DFT results

We ran rev-vdW-DF2 on Na2PdBr6 (space group R-3, #148) and found that its E_f is -1.08 eV atom⁻¹. We ran r2SCAN+rVV10 on Cs2Sb3As3Te (space group P-1, #2) and found that its E_f is -0.34 eV atom⁻¹. In experiments on SrSi2 (I41/amd), the formation enthalpy is -120.9 kJ/mol (298 K, Knudsen effusion mass spectrometry and weight loss). When β-strontium disilicide (space group I41/amd, #141) is calculated with PBEsol, the E_f is -0.43 eV atom⁻¹. We ran r2SCAN+rVV10 on BaGa (space group R-3m, #166) and found that its E_f is -0.48 eV atom⁻¹. When strontium hexafluoroplumbate (SrPbF6) (space group R-3, #148) is calculated with HSE06 (remark: doubtful: it includes the strain energy of another functional's geometry), the E_f is -2.74 eV atom⁻¹. In the lab, AgI (P63mc) shows a formation enthalpy of -62 kJ/mol, or -0.32 eV per atom (at 298 K, from a thermochemical table). When β-silver(I) iodide (space group P63mc, #186) is calculated with r2SCAN+rVV10, corrected for spin-orbit coupling, the E_f is -0.23 eV atom⁻¹. When RhCu5Au6 (space group Immm) is calculated with r2SCAN, the E_f is -0.01 eV atom⁻¹. We ran r2SCAN+rVV10 on C15H11NO2S (space group P-1) and found that its E_f is -0.11 eV atom⁻¹. When Ti2NbBi (space group P4/mmm, #123) is calculated with r2SCAN, the E_f is -0.13 eV atom⁻¹. When ordered MgAs0.5P1.5 (space group C2, #5) is calculated with SCAN+rVV10, the E_f is -0.43 eV atom⁻¹. When KTl2LuF6 (space group I4/m) is calculated with r2SCAN, the E_f is -3.10 eV atom⁻¹. We ran LDA on GdIn3 (space group Pm-3m, #221) and found that its E_f is -0.52 eV atom⁻¹. We ran r2SCAN on RbCu2SnF8 (space group P-1, #2) and found that its E_f is -2.28 eV atom⁻¹. We ran PET-MAD-S 1.6 (machine-learned potential) on Au10ZnAg (space group C2/m) and found that its E_f is -0.05 eV atom⁻¹. We ran r2SCAN on Sn2GeF6 (space group P-1) and found that its E_f is -2.33 eV atom⁻¹. We ran PBEsol on Hf2RuZn (space group P4/mmm) and found that its E_f is -0.46 eV atom⁻¹. When La2AgZn2 (space group P4/mbm, #127) is calculated with r2SCAN, the E_f is -0.28 eV atom⁻¹. We ran r2SCAN on Sc2Cr4Si3C3 (space group C2/c, #15) and found that its E_f is -0.42 eV atom⁻¹. When C22H18O8 (space group P-1, #2) is calculated with r2SCAN+rVV10, the E_f is -0.35 eV atom⁻¹. We ran r2SCAN on RaSr2F6 (space group I4/mmm, #139) and found that its E_f is -4.16 eV atom⁻¹. When BeCd2HgSe4 (space group Pmm2, #25) is calculated with r2SCAN, the E_f is -0.63 eV atom⁻¹. When Ba3Cr2SbO9 (space group Ama2, #40) is calculated with r2SCAN+U, the E_f is -2.59 eV atom⁻¹. When Ca2Cu3 (space group Cmcm, #63) is calculated with r2SCAN, the E_f is -0.08 eV atom⁻¹. When KZrO3 (space group C2/m) is calculated with MACE-MPA-0+D3(BJ) (machine-learned potential), the E_f is -2.67 eV atom⁻¹. When MgCdHg2Te4 (space group P-42m, #111) is calculated with PET-OMAD-S+D3(BJ) (machine-learned potential), the E_f is -0.27 eV atom⁻¹. We ran r2SCAN on FeNi3Al (space group C2/m, #12) and found that its E_f is -0.24 eV atom⁻¹. In the lab, YB4 (P4/mbm) shows a formation enthalpy of -261.7 kJ/mol (UB4 type, 298 K, reaction calorimetry with Pt). We ran revPBE on yttrium tetraboride (YB4) (space group P4/mbm, #127) and found that its E_f is -0.59 eV atom⁻¹. We ran r2SCAN on Nb2Ni9Al (space group P4/mmm, #123) and found that its E_f is -0.30 eV atom⁻¹. We ran r2SCAN on InZr3F15 (space group R-3c) and found that its E_f is -3.79 eV atom⁻¹. When nickel thiophosphate (NiPS3) (space group C2/m, #12) is calculated with PBE0, the E_f is -0.56 eV atom⁻¹. We ran r2SCAN on DyWO4Cl (space group C2/m, #12) and found that its E_f is -2.85 eV atom⁻¹. We ran PET-OMat-S (machine-learned potential) on HgPd2Cu3 (space group P-3m1, #164) and found that its E_f is -0.06 eV atom⁻¹.